Computed values

| Crystal | Symmetry | System | Method | Calculated band gap E_g [eV] | lab value |
|---|---|---|---|---|---|
| Mg3Ge2O5(OH)4 | P31m | - | r2SCAN+rVV10 | 3.54 | - |
| rhombohedral mercury zinc telluride Hg3Zn4Te7 | R3m, #160 | - | GW (G0W0 from r2SCAN) | 0.79 | - |
| Ti2ZnGe3 | - | (110) film, about 8 Å thick (on the ordered crystal's own axes), with Hf for the outermost Ti | HSE06 | 0.00 | - |
| rhombohedral barium bismuth iodide Ba2BiI | R-3m, #166 | - | SCAN0 | 2.26 | - |
| orthorhombic B4PAsSb2 | Pmm2, #25 | - | HSE12s | 0.80 | - |
| orthorhombic In5N2Sb3 | Imm2, #44 | same cell size and shape as In5N2As3 | r²SCAN | 0.00 | - |
| Ba2TiNbO6 | P4/mmm | +1.12% shear strain between [100] and [001] | GGA-PBEsol | 0.00 | - |
| monoclinic C9H7AgBF4N7 | P2_1/m, #11 | - | HSE06 | 3.18 | - |
| hexagonal barium hafnium arsenide BaHfAs2 | P6_3/mmc, #194 | - | r2SCAN+rVV10 | 0.00 | - |
| rhombohedral scandium indium hafnium selenide Sc3In3HfSe8 | R-3m, #166 | - | HSE06 | 0.56 | - |
| MgLaYAl | P42/mmc | - | HSE06 | 0.00 | - |
| orthorhombic C7H8N2O3 | Pnma, #62 | - | HSE06 | 2.26 | - |
| rhombohedral ordered Hg0.2Cd0.8Te | R3m, #160 | - | HSE06 | 0.98 | Hg0.2Cd0.8Te (alloy, F-43m): band gap 1.05 eV (300 K, optical transmission) |
| tolovkite (IrSbS) | P2_13, #198 | - | GW (G0W0 from r2SCAN) | 2.04 | - |
| rhombohedral Nb-Co-Cu compound Nb2Co3Cu | R-3m, #166 | - | revTPSS | 0.00 | - |
| orthorhombic Cd2SbI | Pna2_1, #33 | - | HSE06 | 1.50 | - |
| TlNbO2F2 | P31m | - | HSE06 | 4.26 | - |
| CaBeO2 | P3121 | - | HSE06 | 6.88 | - |
| monoclinic ordered InTe0.25S0.75 | Pm, #6 | - | HSE12 | 1.27 | - |
| SnTe | Pnma | - | HSE06 | 0.47 | SnTe (Fm-3m): band gap 0.2 eV |
| rhombohedral Cr2GeVS6 | R3, #146 | - | HSE06 | 1.03 | - |
| KGaAl2Br8 | R-3 | - | HSE06 | 4.62 | - |
| (NH4)2SO3·H2O | P21/c | - | HSE06 | 6.27 | - |
| orthorhombic GeSb2Te4 (GST124) | Pnma, #62 | - | r²SCAN | 0.14 | - |